Q: What does PBEsol give for V5SiB2 [I4/mcm]?
A: The shear modulus is 184 GPa and the Young's modulus is 440 GPa.

Q: What does r²SCAN give for Mn5Mo5Si6 [Amm2]?
A: The shear modulus is 111 GPa, the Young's modulus is 279 GPa, the Poisson ratio is 0.25, the density is 7.27 g/cm³, the hydrostatic bulk modulus is 186 GPa and the universal anisotropy index is 0.26.

Task: estimate the r²SCAN result for lanthanum oxytelluride [I4/mmm].
Answer: shear modulus 36 GPa and Young's modulus 92 GPa

Q: What does r²SCAN give for ullmannite-type IrSbSe?
A: The shear modulus is 90 GPa and the Young's modulus is 223 GPa.

Q: What does r²SCAN give for AuCoS2 [R-3m]?
A: The shear modulus is 48.9 GPa, the Young's modulus is 129 GPa, the Poisson ratio is 0.32, the density is 7.89 g/cm³, the hydrostatic bulk modulus is 109 GPa and the universal anisotropy index is 1.9.

Q: What does r2SCAN+U give for LiMn2O4 [C2/m]?
A: The shear modulus is 66.7 GPa, the Young's modulus is 171 GPa, the Poisson ratio is 0.28, the density is 4.26 g/cm³, the hydrostatic bulk modulus is 132 GPa and the universal anisotropy index is 0.72.
Measurements on LiMn2O4 (Fd-3m) find a density of 4.31 g/cm³. Measurements on LiMn2O4 (cubic spinel, Fd-3m) find a bulk modulus of 119 GPa (powder, 300 K, high-pressure synchrotron XRD). Measurements on LiMn2O4 (phase not stated) find a Young's modulus of 95.73 GPa (polycrystal, highly (111)-oriented wafer).

Q: What does r2SCAN+rVV10 give for magnesium metaphosphate [C2/c]?
A: The shear modulus is 47 GPa and the Young's modulus is 116 GPa.

Q: What does r²SCAN give for Ti5VFe4 [P4/mmm]?
A: The shear modulus is 98 GPa and the Young's modulus is 249 GPa.

Task: estimate the r2SCAN+rVV10 result for NbTiYNaO6 [P2_1].
Answer: shear modulus 84 GPa and Young's modulus 217 GPa

Task: estimate the r²SCAN result for Nb5Ta2 [C2/m].
Answer: shear modulus 40.4 GPa, Young's modulus 113 GPa, Poisson ratio 0.40, density 10.9 g/cm³, hydrostatic bulk modulus 183 GPa and universal anisotropy index 0.57

Q: What does r²SCAN give for PdPr6La [P-6m2]?
A: The shear modulus is 14 GPa and the Young's modulus is 37 GPa.

Task: estimate the r2SCAN+rVV10 result for TlTaSe3 [Pnma].
Answer: shear modulus 17.1 GPa, Young's modulus 44.4 GPa, Poisson ratio 0.29, density 8.05 g/cm³, hydrostatic bulk modulus 34.4 GPa and universal anisotropy index 1.7

Task: estimate the r²SCAN result for Sr3Pd2As4 [C2/m].
Answer: shear modulus 33.6 GPa, Young's modulus 86.0 GPa, Poisson ratio 0.28, density 5.98 g/cm³, hydrostatic bulk modulus 62.4 GPa and universal anisotropy index 0.36

Q: What does r²SCAN give for IrMg2H7 [R-3m]?
A: The shear modulus is 24.8 GPa, the Young's modulus is 63.3 GPa, the Poisson ratio is 0.28, the density is 4.07 g/cm³, the hydrostatic bulk modulus is 44.0 GPa and the universal anisotropy index is 1.6.

Q: What does r2SCAN+rVV10 give for ZrLa2O5 [Pnma]?
A: The shear modulus is 63 GPa and the Young's modulus is 165 GPa.

Task: estimate the r²SCAN result for CsH2PO2 [Pnma].
Answer: shear modulus 3.4 GPa, Young's modulus 9.2 GPa, Poisson ratio 0.37, density 2.96 g/cm³, hydrostatic bulk modulus 10.6 GPa and universal anisotropy index 2.1

Task: estimate the r²SCAN result for Al4Ru5Fe [P4/mmm].
Answer: shear modulus 120 GPa, Young's modulus 305 GPa, Poisson ratio 0.27, density 8.42 g/cm³, hydrostatic bulk modulus 224 GPa and universal anisotropy index 0.25

Q: What does r²SCAN give for Al11RhCa [C2/m]?
A: The shear modulus is 44.7 GPa, the Young's modulus is 115 GPa, the Poisson ratio is 0.29, the density is 3.32 g/cm³, the hydrostatic bulk modulus is 90.0 GPa and the universal anisotropy index is 0.30.

Q: What does r²SCAN give for GaGeO3 [P-31m]?
A: The shear modulus is 63.5 GPa, the Young's modulus is 165 GPa, the Poisson ratio is 0.30, the density is 5.08 g/cm³, the hydrostatic bulk modulus is 133 GPa and the universal anisotropy index is 1.3.

Q: What does r2SCAN+rVV10 give for DyLiRb2Br6 [Fm-3m]?
A: The shear modulus is 12.4 GPa, the Young's modulus is 31.4 GPa, the Poisson ratio is 0.27, the density is 4.27 g/cm³, the hydrostatic bulk modulus is 22.8 GPa and the universal anisotropy index is 0.03.

Q: What does r2SCAN+rVV10 give for Na3ScF6 [Ia-3]?
A: The shear modulus is 23 GPa and the Young's modulus is 60 GPa.

Task: estimate the r²SCAN result for RuCaSi3 [I4mm].
Answer: shear modulus 29.0 GPa, Young's modulus 79.9 GPa, Poisson ratio 0.38, density 4.36 g/cm³, hydrostatic bulk modulus 109 GPa and universal anisotropy index 5.1

Task: estimate the r2SCAN+rVV10 result for Cd2CuTlS4 [Pmn2_1].
Answer: shear modulus 19 GPa and Young's modulus 52 GPa

Q: What does r²SCAN give for zinc metagermanate [Amm2]?
A: The shear modulus is 39.3 GPa, the Young's modulus is 105 GPa, the Poisson ratio is 0.33, the density is 4.35 g/cm³, the hydrostatic bulk modulus is 87.8 GPa and the universal anisotropy index is 2.4.